{"compound": "ScInN2", "space_group": "Pmn21", "method": "PET-MAD-S 1.6 (machine-learned potential)", "bulk modulus [GPa]": 136}
{"compound": "khatyrkite (CuAl2)", "method": "PBE", "bulk modulus [GPa]": 100, "measured": "bulk modulus = 117 GPa (powder, equation of state fit)"}
{"compound": "Y2CrO6", "space_group": "I-42m, tetragonal", "method": "r2SCAN", "bulk modulus [GPa]": 133}
{"compound": "Li3VO4", "space_group": "C2/m, monoclinic", "method": "MACE-MPA-0+D3(BJ) (machine-learned potential)", "bulk modulus [GPa]": 115}
{"compound": "GdPdHg", "space_group": "P-62m", "method": "r2SCAN", "bulk modulus [GPa]": 93}
{"compound": "Ag3ScIn2Te6", "space_group": "C2, monoclinic", "method": "SevenNet-0 (machine-learned potential)", "bulk modulus [GPa]": 37}
{"compound": "Nb2Fe3Sn", "space_group": "P63/mmc", "method": "r2SCAN", "bulk modulus [GPa]": 157}
{"compound": "Ta3W2Mo3", "space_group": "Immm, orthorhombic", "method": "r2SCAN", "bulk modulus [GPa]": 260}
{"compound": "YAgGe", "space_group": "F-43m, cubic", "method": "r2SCAN", "bulk modulus [GPa]": 83}
{"compound": "LaRuZn4", "space_group": "F-43m", "method": "HSE06", "bulk modulus [GPa]": 99}
{"compound": "Pt8Cu", "space_group": "I4/mmm", "method": "PET-OMat-S (machine-learned potential)", "bulk modulus [GPa]": 229}
{"compound": "Y2GeSi", "space_group": "P21/m, monoclinic", "method": "r2SCAN", "bulk modulus [GPa]": 89}
{"compound": "Fe8V7O24", "space_group": "P1, triclinic", "method": "r2SCAN+U", "bulk modulus [GPa]": 190}
{"compound": "K5In4I9", "space_group": "I4/mmm", "method": "r2SCAN+rVV10", "bulk modulus [GPa]": 16}
{"compound": "TaNb2Co6Cu3", "space_group": "Immm, orthorhombic", "method": "r2SCAN", "bulk modulus [GPa]": 233}
{"compound": "Ag2ZnSiSe4", "space_group": "I-4", "method": "r2SCAN", "bulk modulus [GPa]": 57}